vacancy-ordered double perovskite Rb2TeBr6 by r2SCAN+rVV10 => modulus of elasticity in shear 8.7 GPa, Young's modulus E 22.2 GPa, Poisson coefficient 0.28, density 4.22 g cm⁻³, inverse volume compressibility 16.8 GPa, Ranganathan–Ostoja-Starzewski anisotropy index 0.46 [observed: bulk modulus 15.2 GPa (by x-ray diffraction under pressure, on a powder)]